crystal & space group & system & theory & volume per atom [Å^3/atom] & observed \\
\hline
Ti2Pt2Ni2InAl & P-4m2 & under uniaxial strain of +1% in the [001] direction & r2SCAN meta-GGA & 15 & - \\
CaYPt2 & P4/mmm & - & PET-OMat-S (machine-learned potential) & 22 & - \\
Ca2Ag2MnNi7 & Pm & - & r2SCAN meta-GGA & 14 & - \\
Cd3STe2 & Imm2 & - & r2SCAN meta-GGA & 32 & - \\
Co6LiZnGa4 & I4/mmm & - & HSE06 hybrid DFT & 11 & - \\
V4InZnC2 & P-6m2 & - & GGA-PBEsol & 12 & - \\
V2ZnO & Cmcm & - & r2SCAN meta-GGA & 11 & - \\
CdHg2S2Se & R3m & (0001) in-plane biaxial strain of -2.25% & r2SCAN+D4 & 26 & - \\
BaNbP2 & R-3m & - & PET-OMat-S (machine-learned potential) & 23 & - \\
Hg2Zn3S3Te2 & Cm & - & PET-OMat-S (machine-learned potential) & 26 & - \\
V7In & I4/mmm & - & r2SCAN meta-GGA & 15 & - \\
Ba2In2O5 & C2/m & - & MACE-MPA-0+D3(BJ) (machine-learned potential) & 18 & Ba2In2O5 (Ima2): volume 16.97 Å³/atom (diffraction) \\
ordered RaBr0.5Cl1.5 & P-4m2 & - & r2SCAN+rVV10 & 36 & - \\
ordered Hf0.5Zr0.5N & P63/mmc & spin-paired calculation & r2SCAN meta-GGA & 12 & - \\
Rb3La2AuS4 & R-3m & - & r2SCANh & 32 & - \\
Y6C2N & C2/m & +1.5% biaxial strain in the (010) plane & SevenNet-l3i5 (machine-learned potential) & 23 & - \\
Be2AgGaSe4 & I-42m & - & revTPSS & 21 & - \\
Ti2MnPt & Fm-3m & - & r2SCAN meta-GGA & 15 & - \\
pyrite-type PtBi2 & Pa-3 & - & r2SCAN+rVV10 & 25 & volume 25.08 Å³/atom (diffraction) \\
TeSe2 & C2 & pressurized to 8 GPa & rev-vdW-DF2 & 23 & - \\
GeSi3C3Sn & Amm2 & - & GGA-PBEsol & 14 & - \\
HgCN2 & P21/c & pressurized to 8 GPa & rev-vdW-DF2 & 13 & HgCN2 (P21/c) at ambient pressure: volume 15.25 Å³/atom (diffraction) \\
LaPd2Zn & Pnma & - & r2SCAN meta-GGA & 19 & - \\
Rb6H5Cl & C2/m & - & r2SCAN+rVV10 & 28 & - \\